## Os<sub>8</sub>Y<sub>3</sub>B<sub>6</sub> in Fmmm
r2SCAN meta-GGA results
energy above hull: 60 meV/atom
cohesive energy: 7.15 eV/atom
states at Fermi level: 0.63 per eV per atom
unenhanced Sommerfeld coefficient: 25.2 mJ/(mol K²)
density: 13.35 g/cm³
formation energy with spin-orbit coupling: -0.415 eV/atom

## Fe<sub>2</sub>Ba<sub>2</sub>Si<sub>2</sub>C in C2/m
r2SCAN meta-GGA results
energy above hull: 158 meV/atom
cohesive energy: 4.51 eV/atom
states at Fermi level: 0.51 per eV per atom
unenhanced Sommerfeld coefficient: 8.47 mJ/(mol K²)
density: 4.98 g/cm³

## Hf3N4 in C2/m
DFT (PBEsol) results
lowest optical phonon at the zone centre (negative if imaginary): 92.65 cm⁻¹
mean linear thermal expansion coefficient at 300 K: 5.824 10⁻⁶/K
mean Grüneisen parameter at 300 K: 1.527
heat capacity at constant pressure at 300 K: 132.86 J/(mol K)
entropy at 298.15 K: 142.03 J/(mol K)

## Cu<sub>4</sub>Pt<sub>7</sub>Rh in P-3m1
r2SCAN meta-GGA results
energy above hull: 31 meV/atom
cohesive energy: 5.18 eV/atom
states at Fermi level: 0.91 per eV per atom
unenhanced Sommerfeld coefficient: 25.7 mJ/(mol K²)
density: 16.94 g/cm³
formation energy with spin-orbit coupling: -0.112 eV/atom

## Y4Ni3Ga in Pmm2
r2SCAN meta-GGA results
energy above hull: 28 meV/atom
cohesive energy: 4.60 eV/atom
states at Fermi level: 0.62 per eV per atom
unenhanced Sommerfeld coefficient: 11.68 mJ/(mol K²)
density: 5.96 g/cm³

## SnAuSe<sub>2</sub> in R-3m
r²SCAN+rVV10 results
energy above hull: 195 meV/atom
cohesive energy: 3.31 eV/atom
states at Fermi level: 0.45 per eV per atom
unenhanced Sommerfeld coefficient: 4.24 mJ/(mol K²)
density: 6.78 g/cm³
formation energy with spin-orbit coupling: -0.121 eV/atom

## non-crystalline Si<sub>0.84</sub>B<sub>0.1</sub>Ba<sub>0.06</sub>O<sub>0.451</sub>N<sub>0.959</sub>
r²SCAN+rVV10 results
remark: a learned potential made the glass
vibrational entropy at 300 K: 1.42 k_B per atom
zero-point energy: 109 meV/atom

## Pd<sub>2</sub>BaAs<sub>2</sub> in I4/mmm
r2SCAN meta-GGA results
isochoric heat capacity (50 K): 54.5 J/(mol K)
isochoric heat capacity (100 K): 96.5 J/(mol K)
isochoric heat capacity (200 K): 116.5 J/(mol K)
isochoric heat capacity (298 K): 121.0 J/(mol K)
isochoric heat capacity (600 K): 123.5 J/(mol K)
isochoric heat capacity (1000 K): 124.5 J/(mol K)
measured: Pd2BaAs2 (P4/mmm): heat capacity = 124 J/(mol K) (300 K, relaxation calorimetry)

## non-crystalline Ge<sub>24</sub>Se<sub>54</sub>Te<sub>22</sub>
r²SCAN+rVV10 results
remark: a learned potential made the glass
vibrational entropy at 300 K: 5.11 k_B per atom
zero-point energy: 25.8 meV/atom

## Al<sub>2</sub>Cu<sub>9</sub>Zr<sub>3</sub> in Immm
r2SCAN meta-GGA results
energy above hull: 99 meV/atom
cohesive energy: 4.44 eV/atom
states at Fermi level: 0.63 per eV per atom
unenhanced Sommerfeld coefficient: 20.9 mJ/(mol K²)
density: 7.35 g/cm³

## Rh<sub>9</sub>La<sub>3</sub>GeB<sub>2</sub> in P-3m1
r2SCAN meta-GGA results
energy above hull: 54 meV/atom
cohesive energy: 5.82 eV/atom
states at Fermi level: 0.73 per eV per atom
unenhanced Sommerfeld coefficient: 25.9 mJ/(mol K²)
density: 9.56 g/cm³

## PdAsS in P2<sub>1</sub>3
r2SCAN meta-GGA results
isochoric heat capacity (50 K): 16.5 J/(mol K)
isochoric heat capacity (100 K): 42.0 J/(mol K)
isochoric heat capacity (200 K): 63.0 J/(mol K)
isochoric heat capacity (298 K): 69.0 J/(mol K)
isochoric heat capacity (600 K): 73.2 J/(mol K)
isochoric heat capacity (1000 K): 74.4 J/(mol K)

## Sn<sub>3</sub>Au<sub>6</sub>Ca<sub>2</sub> in P-62m
r2SCAN meta-GGA results
energy above hull: 85 meV/atom
cohesive energy: 3.55 eV/atom
states at Fermi level: 0.36 per eV per atom
unenhanced Sommerfeld coefficient: 9.2 mJ/(mol K²)
density: 10.43 g/cm³
formation energy with spin-orbit coupling: -0.418 eV/atom

## LaRh2Ga2 in I4/mmm
r2SCAN meta-GGA results
energy above hull: 0.0 meV/atom
cohesive energy: 5.00 eV/atom
states at Fermi level: 0.43 per eV per atom
unenhanced Sommerfeld coefficient: 5.05 mJ/(mol K²)
density: 8.54 g/cm³

## CaC2O4 in Pmna
r2SCAN meta-GGA results
isochoric heat capacity (50 K): 21.7 J/(mol K)
isochoric heat capacity (100 K): 51.1 J/(mol K)
isochoric heat capacity (200 K): 86.1 J/(mol K)
isochoric heat capacity (298 K): 106.4 J/(mol K)
isochoric heat capacity (600 K): 140.7 J/(mol K)
isochoric heat capacity (1000 K): 158.9 J/(mol K)

## Pd<sub>4</sub>SrNa in F-43m
r2SCAN meta-GGA results
energy above hull: 0.0 meV/atom
cohesive energy: 3.69 eV/atom
states at Fermi level: 0.42 per eV per atom
unenhanced Sommerfeld coefficient: 5.88 mJ/(mol K²)
density: 7.82 g/cm³